First-principles data

Mn2Se3 (P-3m1, No. 164) by r2SCAN → magnetisation 0.86 T, size of the spin polarisation at Fermi level 100 %, lead of parallel spins over the best other order 10 meV per magnetic atom
CrNbF6 (I4/mmm, No. 139) by r2SCAN → volume 17.1 Å³/atom; vs observed: volume 16.22 Å³/atom (293 K, diffraction)
TlBi2 (P6/mmm, No. 191) by vdW-DF-cx → theoretical band gap 0.00 eV; vs observed: band gap 0 eV (a metal, no gap)
w-BN (P63mc, No. 186), at p = 7.5 GPa by PBEsol on HSE06 bands+SOC → electron mobility at 300 K (mean over directions) 2985 cm²/(V s), electron mobility at 300 K (in the basal plane) 2667 cm²/(V s), electron mobility at 300 K (along c) 3620 cm²/(V s), hole mobility at 300 K (mean over directions) 550.8 cm²/(V s), hole mobility at 300 K (in the basal plane) 612.5 cm²/(V s), hole mobility at 300 K (along c) 427.4 cm²/(V s); vs observed: BN (cubic, F-43m): hole mobility 500 cm²/(V s) (5e+18 carriers per cm³, Hall mobility, p-type); BN (cubic, F-43m) at ambient pressure: hole mobility 500 cm²/(V s) (300 K); BN (zincblende, F-43m): electron mobility 200 cm²/(V s) (n-type, highest achieved, donor density 6e16 cm-3)
YMo2Al4 (I4/mmm, No. 139) by r2SCAN → density 5.36 g/cm³, energy above competing phases 9 meV/atom, cohesive energy 4.67 eV/atom, states at Fermi level 0.45 per eV per atom
Sr2MnOsO6 (I-4, No. 82) by r2SCAN → density 7.17 g/cm³, energy above competing phases 6 meV/atom, cohesive energy 5.51 eV/atom, states at Fermi level 0.10 per eV per atom
anatase TiO2 (I41/amd, No. 141), biaxially strained by +2% in the (001) plane, cell otherwise fixed by r2SCAN → mean electron mass 0.66 m_e; vs observed: unstrained TiO2 (anatase, I41/amd): electron mass 1 m_e (smallest effective mass, slightly oxygen-deficient)
Fe3Al10 (P63/mmc, No. 194), non-spin-polarized by r2SCAN → density 4.00 g/cm³, cohesive energy 4.02 eV/atom, states at Fermi level 0.682 per eV per atom
HoAgF4 (I41/amd, No. 141) by HSE06 (remark: 4f levels left out) → theoretical least direct gap 4.65 eV
hexagonal LiO, at p = 1.5 GPa by r²SCAN+rVV10 → volume 7.7 Å³/atom; vs observed: LiO (P63/mmc) at ambient pressure: volume 8.37 Å³/atom (diffraction)
Au4Zn (I4/m, No. 87) by PBE → density 16.33 g/cm³, cohesive energy 2.75 eV/atom, states at Fermi level 0.30 per eV per atom
Zr2AuH2 (I4/mmm, No. 139), temperature: 300 by PET-OMAD, anharmonic (SCPH), static frequency at 300 K (on a structure that the potential relaxed and DFT didn't) → static frequency of the lowest optical mode at Γ at 300 K by SCPH in a learned potential 101 cm⁻¹
Ba2MgTeO6 (Fm-3m, No. 225) by r²SCAN+rVV10 → mean electron mass 0.38 m_e
Ti2Fe3Ni (P63/mmc, No. 194) by r2SCAN → energy of formation -0.21 eV/atom
MnO (I4cm, No. 108) by r²SCAN+U → largest atomic moment 3.95 μB, magnetisation 0.00 T, lead of parallel spins over the best other order -119 meV per magnetic atom; vs observed: MnO (Fm-3m): ordered moment 4.79 μB (for Mn)
Ag5AsBr2 (R-3m, No. 166) by LDA → density of states within about 0.2 eV of the Fermi level 0.206 states/eV per atom